Computed values

compound	space group	case	expt.	method	remark	result
MgTi2O4	P1, #1	-	-	r²SCAN+U	-	magnetisation μ_0M 0.30 T
RbGa3Br8	C2/m, #12	-	-	r²SCAN+rVV10	-	E above hull 48 meV atom⁻¹; cohesive energy 2.87 eV atom⁻¹; crystallographic density D_x 3.68 g/cm^3
Ge3Te4	R-3m, #166	-	-	the RPA on formation and cohesion (on r²SCAN's orbitals)	-	energy of formation from the elements within the RPA 0.03 eV atom⁻¹; E_coh (RPA) 2.90 eV atom⁻¹
CuPt-ordered In0.5Ga0.5Sb	-	121Sb Mössbauer effect	-	r²SCAN+rVV10	-	site-averaged isomer shift δ_IS (rel. to InSb) 0.51 mm/s
Ca3Pd2Ga2	Pbcm, #57	-	-	GGA-PBEsol	-	intraband plasma frequency Ω_p 2.3 eV; rms electron speed at E_F 0.31 ×10⁶ m/s; density of states at the Fermi level for both spins 0.44 per eV per atom; λ 0.26; electron-phonon coupling parameter for transport 0.26; phonon energy at which the cumulative transport electron-phonon coupling reaches half its total 12 meV
I-Cu2WS4	-	-	a = 5.444, c = 10.069 Å (powder XRD)	rev-vdW-DF2	-	lattice parameter along the a axis 5.417 Å; lattice constant c 10.09 Å; crystallographic density D_x 4.923 g/cm^3; mean NN distance 2.267 Å
K2W3O9(TeO3)	P21/c, #14	-	-	r²SCAN shifted to the HSE06 gap	-	direct absorption onset at α = 1 μm⁻¹ 3.96 eV; calculated optical absorption onset relative to E_g 0.14 eV; direct absorption onset at α = 10 μm⁻¹ 4.73 eV; optical absorption coefficient for vertical transitions at a wavelength of 589 nm 0.00 per μm; ideal solar cell efficiency η (thickness L = 0.5 μm, direct absorption) 0.0 %
HfPdGa2	P4/mmm, #123	-	-	GGA-PBEsol	without LO-TO splitting	ω_max(Γ) 217 cm⁻¹
Sr2CuO3	Immm, #71	substitutional antimony impurity at the copper site, sublattice concentration 1/5	-	HSE	doubtful: it includes the strain energy of another functional's geometry	substitutional energy -0.26 eV
TlTaS3	Pnma, #62	-	-	vdW-DF2	-	E_f -0.97 eV atom⁻¹
Am4Pd3Cu	Pmm2	-	-	r²SCAN	-	magnetisation μ_0M 1.74 T; spin polarisation at the Fermi level 44 %
TaNiIrAl	I-4m2	-	-	r²SCAN	-	N(E_F) with SOC 0.08 per eV per atom; atomization energy per atom with SOC 6.17 eV atom⁻¹
LaMnSi2	Cmcm, #63	-	-	r²SCAN	-	intraband plasma frequency 2.32 eV; rms band velocity at the Fermi level 3.29 ×10⁵ m/s; product of resistivity and mean free path 33.3 ×10⁻¹⁶ Ω m²; plasma frequency along the direction where it is lowest 1.78 eV; maximum plasma frequency 2.77 eV; resistivity–mean free path product along the best axis 26.4 ×10⁻¹⁶ Ω m²
TbNi3Ga2	P6/mmm, #191	-	-	r²SCAN	-	bulk modulus B 140 GPa
Rh5ZnGa6	Immm, #71	-	-	r²SCAN	-	spectral reflectance R(λ) at 450 nm 49 %; spectral reflectance R(λ) at 550 nm 46 %; spectral reflectance R(λ) at 633 nm 47 %; spectral reflectance R(λ) at 650 nm 48 %
Na3PtSb2	Immm	-	-	r²SCAN+rVV10	-	unscreened free-carrier plasma energy ħω_p 2.88 eV; lowest bare plasma energy over all polarisations 1.25 eV; energy of the lowest plasmon mode 1.05 eV; width of the transparent region above the plasmon frequency 0.00 eV; solar absorptance at zero transmittance 63 %; visible light transmission (VLT) through a 10 nm film 35 %